Simulation summary

Crystal & Symmetry & Method & Remark & Result & observed \\
\hline
V2FeIr9 & P4/mmm, no. 123 & r2SCAN & - & energy above the ground-state hull 8 meV per atom; atomisation energy per atom 6.91 eV/atom; DOS at the Fermi level 0.64 per eV per atom; Sommerfeld constant without mass enhancement 18.0 mJ/(mol K²); ρ 18.89 g cm⁻³; formation energy E_f calculated with spin–orbit coupling (SOC) -0.399 eV/atom & - \\
Y11Ni4In9 & Cmmm & PBEsol+DMFT at 600 K with a fixed double counting & - & magnetic-ion character at the poorer band edge in DMFT, set to 0 if gapless or if a wide band determines the gap 0.00 %; electronic heat capacity coefficient by DMFT 29 mJ/(mol K²) & - \\
HfNbSe2Te2 & C2/m, no. 12 & PBEsol+DMFT & - & Sommerfeld coefficient 8.484 mJ/(mol K²) & - \\
LiPtTeO6 & P-31c, no. 163 & r2SCAN & - & energy above the ground-state hull 71 meV per atom; atomisation energy per atom 3.97 eV/atom; DOS at the Fermi level 0.40 per eV per atom; Sommerfeld constant without mass enhancement 8.46 mJ/(mol K²); ρ 6.79 g cm⁻³; formation energy E_f calculated with spin–orbit coupling (SOC) -1.019 eV/atom & - \\
PdGaO2 & R-3m & PBEsol+DMFT & - & Sommerfeld coefficient 1.496 mJ/(mol K²) & - \\
amorphous Ag0.22In0.07Se0.71 & - & r2SCAN+rVV10 & a learned potential made the glass & vibrational entropy at 300 K 5.46 k_B per atom; zero-point energy (ZPE) 21.8 meV per atom & - \\
YGa2Al & P4/mmm, no. 123 & r2SCAN & - & energy above the ground-state hull 84 meV per atom; atomisation energy per atom 3.84 eV/atom; DOS at the Fermi level 0.40 per eV per atom; Sommerfeld constant without mass enhancement 3.76 mJ/(mol K²); ρ 5.56 g cm⁻³ & - \\
Nb4CrCuB4 & P4/m, no. 83 & PBEsol+DMFT & - & Sommerfeld coefficient 6.27 mJ/(mol K²) & - \\
YSc & C2/m, no. 12 & r2SCAN & - & energy above the ground-state hull 39 meV per atom; atomisation energy per atom 4.03 eV/atom; DOS at the Fermi level 1.02 per eV per atom; Sommerfeld constant without mass enhancement 4.78 mJ/(mol K²); ρ 3.83 g cm⁻³ & - \\
Ga & C2/c, no. 15 & r2SCAN with the coupling to phonons & relaxed again into space group Cmcm & Sommerfeld constant from r2SCAN with any spin-orbit coupling correction included 1.48 mJ/(mol K²) & Sommerfeld coefficient = 1.53 mJ/(mol K²) (at a low temperature, from the heat capacity, on a sample frozen from supercooled liquid) \\
MnGa4 & Im-3m, no. 229 & PBEsol+DMFT & - & Sommerfeld coefficient 18.305 mJ/(mol K²) & Sommerfeld coefficient = 9.15 mJ/(mol K²) (at low temperatures, by relaxation calorimetry, on several crystals glued together) \\
NaAlSi3O8 & P-1 & r2SCAN & - & constant-volume heat capacity (Cv, 50 K) 32 J/(mol K); constant-volume heat capacity (Cv, 100 K) 82 J/(mol K); constant-volume heat capacity (Cv, 200 K) 155 J/(mol K); constant-volume heat capacity (Cv, 298 K) 204 J/(mol K); constant-volume heat capacity (Cv, 600 K) 277 J/(mol K); constant-volume heat capacity (Cv, 1000 K) 304 J/(mol K) & heat capacity = 205.1 J/(mol K) (low albite, 298 K) \\